First-principles data

We ran r2SCAN on SnHgS (space group Pmn2_1) and found that its lowest q = 0 optical phonon frequency ν_opt (minus sign if imaginary) is 14.35 1/cm, its direction-averaged optical dielectric constant is 10.17 and its static refractive index n(0) averaged over directions is 3.189.

We ran r2SCAN on GaNbZrC (space group P-6m2) and found that its stiffness matrix element C11 is 289 GPa, its stiffness matrix element C12 is 97.2 GPa, its stiffness matrix element C13 is 110 GPa, its stiffness matrix element C33 is 259 GPa and its stiffness matrix element C44 is 116 GPa.

When In5ZnZr2 (space group Pbam) is calculated with r2SCAN, the formation energy from the elements is -0.31 eV/atom.

When a-Ti0.39Si0.37Hf0.24O2 is calculated with r2SCAN with HSE06's shift (remark: a learned potential made the glass), the theoretical Tauc gap is 4.338 eV and the refractive index at 633 nm is 1.955.

When Sm2LaK3S6 (space group C2/m) is calculated with r2SCAN+rVV10, the m_e* (DOS) is 1.4 mₑ, the electron effective density of states (Nc) at 300 K is 4.2e+19 per cm³, the energy distance from the lowest conduction band to the next is 0.40 eV, the hole mass is 1.1 mₑ, the m*_DOS,h is 1.9 mₑ and the effective valence band density of states (300 K) is 6.6e+19 per cm³.

We ran r2SCAN+U shifted to the HSE06 gap on RbFeScF6 (space group C2) and found that its direct optical absorption onset E_onset at 1 μm⁻¹ is 4.64 eV, its theoretical absorption onset relative to the band gap is 0.51 eV, its direct optical absorption onset E_onset at 10 μm⁻¹ is 8.50 eV, its direct-transition absorption coefficient α(589 nm) is 0.00 per μm and its photovoltaic efficiency limit of a 0.5 μm film from direct optical transitions is 0.0 %.

When Sr2Mg3H10 (space group C2/m) is calculated with r2SCAN (remark: has imaginary modes), the largest imaginary phonon frequency is -160 1/cm and the max. phonon frequency is 1525 1/cm.

When V3NiN (space group Pm-3m) is calculated with PBEsol (remark: without LO-TO splitting), the ω_max(Γ) is 797 1/cm.

When substitutional carbon on the bismuth site in Bi2ZnBa2 (space group Ibam) is calculated with HSE06, the transition level (+1/-1) above E_v is 0.18 eV and the transition level (+1/-1) below E_c is 0.37 eV.

When V2NiO6 (space group C2/m) is calculated with r2SCAN+U, the incompressibility is 64 GPa.

When WVO4 (100) (space group I4_1md) (outermost layer O, subsurface VWO2) is calculated with r2SCAN+U, the surface energy γ is 0.94 J m⁻².

We ran r2SCAN+rVV10 on RbN2H6Se (space group C2/c) and found that its CIELAB lightness L* is 40, its a* (CIELAB colour) is 33, its color parameter b* is 2 and its CIELAB chroma C* is 33.

When CuGaAl (space group P4/nmm) is calculated with r2SCAN, the atomic volume is 15.7 Å³ per atom.

We ran r2SCAN+D3(BJ) on MoW2ZrSe3S5 (space group Pm) (under uniaxial strain of +1% in the [100] direction) and found that its largest Zr–ligand distance in the first coordination shell is 2.697 angstrom and its mean transverse strain ε_trans is -0.187 %.

When WMnN2 (space group P6_3/mmc) is calculated with HSE06, the theoretical band gap E_g is 0.00 eV.

We ran r2SCAN on SrInP2O8 (space group C2/m) and found that its magnetic polarization J is 0.070 T and its spin polarization ratio at the Fermi level is -100 %.

We ran PBEsol on Sc3SiSe (space group P21/m) and found that its elastic-constant Debye temperature T_D is 393.6 K.

When substitutional gallium on the indium site in In3Ru2Sc3 (space group P-62m) (1 of 9 replaced) is calculated with HSE06, the D(E) averaged from about 0.4 eV below to about 0.4 eV above E_F is 0.498 states/eV per atom.

In the lab, MgTe (F-43m) shows a band gap of 3.6 eV. When B8 MgTe is calculated with HSE06, the theoretical direct band gap is 2.72 eV.

When Bi2SSe2 (space group R-3m) is calculated with rVV10, the atomic volume is 28.8 Å³ per atom.

When Pd3RhLa2Si4 (space group P-4m2) is calculated with r2SCAN, the imaginary part of the interband dielectric function at 0.5 eV is 66, the imaginary part of the interband dielectric function at 0.75 eV is 47, the imaginary part of the interband dielectric function at 1 eV is 25, the imaginary part of the interband dielectric function at 1.25 eV is 22, the imaginary part of the interband dielectric function at 1.5 eV is 17 and the imaginary part of the interband dielectric function at 2 eV is 14.

We ran r2SCAN with HSE06 band edges on a gallium-site vacancy in ordered Ga0.5Al1.5O3 (space group P-1) (remark: further charges may be stable) and found that its unpaired-electron count n_unp at a net charge of +3 is 0.00, its unpaired-electron count n_unp at a net charge of +2 is 1, its unpaired-electron count n_unp at a net charge of +1 is 4, its unpaired-electron count n_unp at a net charge of 0 is 3, its unpaired-electron count n_unp at a net charge of -1 is 2 and its unpaired-electron count n_unp at a net charge of -2 is 1.

We ran r2SCAN on Zr2CoGa3 (space group P63/mmc) and found that its bare plasma frequency ω_pl is 2.64 eV, its rms electron group velocity at E_F is 3.32 ×10⁵ m/s, its resistivity–mean free path product (ρλ) is 25.9 ×10⁻¹⁶ Ω m², its minimum plasma frequency is 2.58 eV, its Drude plasma energy (maximum over directions) is 2.74 eV and its product of resistivity and electron mean free path along the most favourable axis is 25.3 ×10⁻¹⁶ Ω m².

We ran r2SCAN+U on MoKRb2O4 (space group C2) and found that its magnetization M is 0.00 μB/atom.